Computed values

With PBEsol, we obtain for rock-salt HfN (space group Fm-3m) a volume of 11.4 Å3/atom. In the lab, it shows a volume of 11.53 Å³/atom (diffraction).
Calculations on the cesium oxide Cs2O2 (space group Cmce) with r2SCAN yield a volume of 26.2 Å3/atom. In experiments on Cs2O2 (Immm), the volume is 26.11 Å³/atom (diffraction).
Calculations on P-doped ZnTe (10^17.5 cm⁻³) grown at 500 °C with an anion share of 0.6 with HSE (33% exact exchange) defect energies in mass action yield a log₁₀ of the free-hole density n_h in cm⁻³ of 17.42 and a chemical potential excess over saturation of 0.00922 eV.
With G0W0 from r²SCAN, we obtain for geikielite (TiMgO3) a theoretical G₀W₀ quasiparticle band gap of 5.94 eV. When it is measured, the band gap is 3.7 eV (298 K).
Calculations on LaCrO4 (space group I41/amd) with PBE yield a highest magnetic moment on any atom of 0.73 μ_B, a magnetisation μ_0M of 0.13 T, a magnitude of the spin polarization at the Fermi level of 100 % and an energy of the lowest non-ferromagnetic order relative to the ferromagnetic state of 4 meV per magnetic atom.
With r²SCAN+rVV10 with independent particles and HSE06's gap, at 589 nm, we obtain for GaBa2SbS5 (space group Pnma) a refractive-index anisotropy Δn at 589 nm (when below the direct energy gap) of 0.122 and an index of refraction at λ = 589 nm (if hν is below the direct bandgap) of 2.57.
Calculations on the lead sulfide PbS (space group P63/mmc) with SCAN yield a hole effective mass (harmonic mean over directions) of 0.280 m₀. As measured, PbS (halite, Fm-3m) has a hole mass of 0.1 m_e (density-of-states).
Calculations on rock-salt YSb with PBE yield a volume of 29.8 Å3/atom. Experiment gives it a volume of 29.28 Å³/atom (diffraction).